Task: estimate the r²SCAN with spin–orbit coupling result for p-type conduction in lithium niobite (LiNbO₂).
Answer: thermoelectric power (TEP) at 600 K with doping of 1e+18 per cubic centimetre 559 μV/K, thermoelectric power (TEP) at 600 K with doping of 1e+19 per cubic centimetre 362 μV/K, thermoelectric power (TEP) at 600 K with doping of 1e+20 per cubic centimetre 177 μV/K and thermoelectric power (TEP) at 600 K with doping of 1e+21 per cubic centimetre 57 μV/K

Q: What does r2SCAN give for Sn₅Sb (P6/mmm)?
A: The average net Bader charge per Sn atom is 0.06 e and the average net Bader charge per Sb atom is -0.32 e.

Task: estimate the r2SCAN result for MgLiKS₂ (C2/m).
Answer: average net Bader charge per K atom 0.83 e, average net Bader charge per Li atom 0.87 e, average net Bader charge per Mg atom 1.67 e and average net Bader charge per S atom -1.68 e

Task: estimate the r2SCAN result for Ni₃CoFe (Cmcm).
Answer: stiffness matrix element C11 313 GPa, stiffness matrix element C12 163 GPa, stiffness matrix element C13 163 GPa, stiffness matrix element C22 277 GPa, stiffness matrix element C23 198 GPa and stiffness matrix element C33 274 GPa

Task: estimate the r2SCAN result for PtCo₂Te₄ (Fd3̄m).
Answer: g(E_F) 0.32 per eV per atom

Task: estimate the HSE06 result for OsTm₂Ba₃O₉ (P3̄m1) (remark: 4f levels left out).
Answer: calculated E_g^dir 1.14 eV

Task: estimate the r²SCAN+rVV10 result for Se₆₄Sb₁₇Te₁₀Ge₉ glass (remark: a learned potential made the glass; this method failed its lab check; its conductivities tend to be low).
Answer: diffuson thermal conductivity (Allen-Feldman) at room temperature 0.148 W/mK and heat diffusivity at room temperature 0.115 mm²/s

Q: What does rMS-RPBEl give for VTaTiC₂ (C2)?
A: The volume per atom is 12.1 Å³ per atom.

Q: What does r²SCAN+rVV10 give for a film of RhSi(100) on SiC(100) (F4̄3m)?
A: The shortest interatomic distance across the interface is 1.82 Å.

Q: What does r²SCAN+rVV10 give for Y₈GeAs₃Te₃ (R3̄m)?
A: The optical reflectivity R at 450 nm is 32 %, the optical reflectivity R at 550 nm is 26 %, the optical reflectivity R at 633 nm is 28 % and the optical reflectivity R at 650 nm is 27 %.

Task: estimate the r2SCAN result for MoW₇ (R3̄m).
Answer: root-mean-square displacement of tungsten along the c axis at 298 K 0.047 Å, u_rms of W perpendicular to c at 298 K 0.046 Å, root-mean-square displacement of molybdenum along the c axis at 298 K 0.049 Å and u_rms of Mo perpendicular to c at 298 K 0.048 Å

Task: estimate the r²SCAN+rVV10 result for a film of In(101) on Sc₅Si₃(101̄0).
Answer: ideal work of separation 2.20 J m-2, shortest interatomic distance across the interface 2.68 Å and contact potential difference 0.790 eV

Q: What does r²SCAN+rVV10 give for Fe2CuAuP2 (Pm)?
A: The magnetic moment per atom is 0.00 Bohr magnetons per atom.

Q: What does r2SCAN give for WNi2Ru (P4/mmm)?
A: The unscreened Drude ħω_p is 4.28 eV, the lowest principal unscreened plasma frequency is 4.18 eV, the energy of the lowest-lying plasmon is 9.56 eV, the localised surface plasmon Q factor (−ε_1/ε_2) for 633 nm light is 0.12, the solar absorptivity of the opaque material is 34 % and the luminous transmittance of a 10 nm thick film is 11 %.

Q: What does r2SCAN give for CoB (Pnma)?
A: The vibrational contribution to the free energy at 50 K is 78 meV atom⁻¹, the vibrational contribution to the free energy at 100 K is 77 meV atom⁻¹, the vibrational contribution to the free energy at 200 K is 71 meV atom⁻¹, the vibrational contribution to the free energy at 298 K is 59 meV atom⁻¹, the vibrational contribution to the free energy at 600 K is -11 meV atom⁻¹ and the vibrational contribution to the free energy at 1000 K is -159 meV atom⁻¹.

Task: estimate the r²SCAN+rVV10 result for Cd₂Ba₂P₃ (C2/m).
Answer: effective mass of holes in the b direction 0.24 mₑ, effective mass of holes at 3° to the ab-plane normal 0.61 mₑ and m_h at 3° to [100] 11 mₑ

Q: What does r2SCAN give for Cd₃MgO₄ (Pmmm)?
A: The shear modulus is 62.9 GPa, the tensile modulus is 166 GPa, the Poisson ratio is 0.32, the ρ is 7.22 g/cm^3, the bulk modulus of elasticity is 151 GPa and the universal anisotropy index (5G_V/G_R + K_V/K_R − 6) is 0.03.

Q: What does r2SCAN give for Tb₃Si₂S₈I (C2/c)?
A: The stiffness matrix element C46 is -1.1 GPa.

Task: estimate the r2SCAN result for CsBC₂F₈ (P2₁/m).
Answer: volume per atom 15.0 Å³ per atom
In the lab, CsBC2F8 (P21/m) shows a volume of 15.45 Å³/atom (diffraction).

Q: What does r²SCAN+rVV10 with HSE06 band edges give for the Sc₂Si₂O₇(010)/MgSiAs₂(110) heterojunction?
A: The VBM of Sc₂Si₂O₇ relative to MgSiAs₂ is -3.59 eV and the CBM of Sc₂Si₂O₇ relative to MgSiAs₂ is 1.04 eV.

Task: estimate the r2SCAN result for InAu₄Y₂Ca (R3̄m).
Answer: imaginary part of the dielectric constant due to interband transitions at 3 eV 8.3 and imaginary part of the dielectric constant due to interband transitions at 5 eV 5.3

Task: estimate the PBEsol result for ScYO3 (R-3).
Answer: frequency of the lowest Γ-point optical mode (negative values denote imaginary frequencies) 166.2 cm-1, isotropic average of the lattice thermal conductivity tensor at room temperature 8.866 W/mK, κ_ph(300 K) perpendicular to the c axis 8.913 W/mK, lattice contribution to the c-axis thermal conductivity at room temperature 8.773 W/mK and isotopically pure lattice thermal conductivity κ_pure at room temperature, averaged over x, y and z 8.868 W/mK
As measured, ScYO3 (cubic sesquioxide, Ia-3) has a thermal conductivity of 4.1 W/(m K) (single crystal, undoped).

Task: estimate the r2SCAN result for Sr2ErBiO6 (P21/c).
Answer: electron density-of-states effective mass 0.67 mₑ, N_C (300 K) 1.4e+19 per cm³ and energy distance from the lowest conduction band to the next 0.00 eV

Q: What does r²SCAN+rVV10 give for CuY₂Sb₄ (P4̄m2)?
A: The worst-axis resistivity scaling figure of merit ρ_0 × λ is 73.4 ×10⁻¹⁶ Ω m².

Task: estimate the r²SCAN+rVV10 result for CdMgSe₂ (P4̄m2) (at 300 K).
Answer: third- to second-order force ratio F_3/F_2 in percent at classical thermal displacements 22, percentage contribution of four-phonon processes to the scattering of heat-carrying phonons 21 and off-diagonal contribution to lattice thermal conductivity in percent 1

Task: estimate the HSE06 result for CrNa₅Cl₈ (Cmmm).
Answer: calculated energy band gap 4.24 eV

Q: What does r²SCAN+rVV10 give for a film of PrPt₂(111) on CoPt(101)?
A: The ideal work of separation is 3.37 J m-2, the shortest interatomic distance across the interface is 2.61 Å and the contact potential difference is -1.02 eV.

Task: estimate the r2SCAN result for Ga₂PdY₂ (P4/mbm).
Answer: average net Bader charge per Y atom 1.57 e, average net Bader charge per Pd atom -1.14 e and average net Bader charge per Ga atom -1.01 e

Q: What does r2SCAN give for LaAu2O4 (C2/c)?
A: The EFG tensor eigenvalue V_zz for La is -1.79 ×10²¹ V/m², the asymmetry parameter η of the La EFG tensor is 0.47, the magnitude of the La quadrupole coupling constant is 8.93 MHz and the highest ν_NQR(La) is 1.87 MHz.

Task: estimate the HSE06+D3 result for a two-dimensional (2D) nanosheet of CaOCl (C2/m) (3 layers) (remark: doubtful).
Answer: electron effective mass 0.81 mₑ

Q: What does r2SCAN give for NiSc₂Ge (P2₁/m)?
A: The imaginary part of the dielectric constant due to interband transitions at 0.5 eV is 37, the imaginary part of the dielectric constant due to interband transitions at 0.75 eV is 30, the imaginary part of the dielectric constant due to interband transitions at 1 eV is 42, the imaginary part of the dielectric constant due to interband transitions at 1.25 eV is 33, the imaginary part of the dielectric constant due to interband transitions at 1.5 eV is 25 and the imaginary part of the dielectric constant due to interband transitions at 2 eV is 18.

Task: estimate the r²SCAN with HSE06 band edges result for Li on Sr's site in SrZnPF (P4/nmm) (in the growth that favours it most).
Answer: E_form at the VBM (q = 0) 1.46 eV and E_form at the VBM (q = -1) 1.51 eV